DFT results

zircon-type DyO4V, based on the r2SCAN crystal structure
functional: HSE06
remark: 4f levels left out
calculated lowest direct bandgap: 4.49 eV
observed: band gap 3.72 eV (powder, diffuse reflectance)

In3La2Si [Pmm2, #25]
functional: r²SCAN
5d-projected local density of states at the Fermi level per eV per lanthanum atom: 0.75
4f-projected local density of states at the Fermi level per eV per lanthanum atom: 0.079
5s-projected local density of states at the Fermi level per eV per indium atom: 0.027
5p-projected local density of states at the Fermi level per eV per indium atom: 0.18
3p-projected local density of states at the Fermi level per eV per silicon atom: 0.12

zircon LuO4V, point defect Mo_V
functional: r2SCAN with HSE06 band edges
remark: further charges may be stable
number of unpaired spins in charge state +1: 0.00
number of unpaired spins in charge state 0: 1

HfO4Zr [Pc, #7], W_Hf–V_Hf, ordered alloy structure
functional: PBE0
remark: W_Hf–v_Hf can rearrange into a lower defect; v_Hf can rearrange into a lower defect; a level of W_Hf–v_Hf may be missing
binding energy (isolated defects minus complex) for W_Hf^{+2} + V_Hf^{-4} → (W_Hf-V_Hf)^{-2}: 1.70 eV
binding energy (isolated defects minus complex) for W_Hf^{+1} + V_Hf^{-4} → (W_Hf-V_Hf)^{-3}: 0.87 eV

TaV4W [F-43m, #216], (311) face, top layer V, then Ta
functional: r²SCAN
workfunction: 3.95 eV

Cr2MnV [I4/mmm, #139]
functional: r²SCAN
mean V spin magnetic moment including the spin polarization it induces: 2.24 Bohr magnetons
mean Mn spin magnetic moment including the spin polarization it induces: 2.91 Bohr magnetons

Ca2NiO6Pa [C2/m, #12]
functional: r2SCAN+U
cell volume per atom: 12.9 Å^3/atom

BaCu2Sb2Se6 [P-1, #2], point defect V_Cu^{0}, 33 atoms per supercell, pure elements as reference
functional: r²SCAN
energy of formation: 0.37 eV

Ir2LaNbTa [I-4m2, #119]
functional: HSE06
remark: without LO-TO splitting
maximum zone-center phonon frequency (no LO-TO splitting): 235 cm-1

tetragonal NbRu (101) contact on cubic NaH (100)
functional: r2SCAN+rVV10 with HSE06 band edges
remark: this method failed a lab check: a barrier's change between two metals on one substrate
Ec − EF at the interface: 1.42 eV
EF − Ev at the interface: 3.48 eV

AsGaSc4Te2 [P2/m, #10]
functional: r²SCAN
elastic shear modulus: 41.8 GPa
modulus of elasticity in tension: 105 GPa
Poisson ratio: 0.26
density: 5.17 g/cm^3
B: 71.4 GPa
AU: 0.82

F6Fe2Sr [C2/m, #12]
functional: r2SCAN+U
calculated lowest direct bandgap: 3.28 eV

CuGdKO3 [C2/m, #12]
functional: r²SCAN
me*: 2.90 mₑ

cubic PtSn2 (111)/tetragonal K2HgO2 (001)
functional: r2SCAN+rVV10
shortest film–substrate distance: 2.29 Å
interface dipole (ID): 2.89 eV

Fe3B0.25C0.75 [Pnma], random alloy
functional: r²SCAN
mixing enthalpy ΔH_mix: 5.1 meV/atom
Ω (regular solution model): 0.108 eV per shared site
net spin magnetic moment per atom: 1.78 Bohr magnetons per atom
density: 7.64 g/cm^3
relative volume of mixing ΔV_mix/V_Vegard: 0.4 %

Hf2PdZn16 [R3m, #160]
functional: r²SCAN
5d-projected local density of states at the Fermi level per eV per hafnium atom: 1.03
4d-projected local density of states at the Fermi level per eV per palladium atom: 0.16
3d-projected local density of states at the Fermi level per eV per zinc atom: 0.008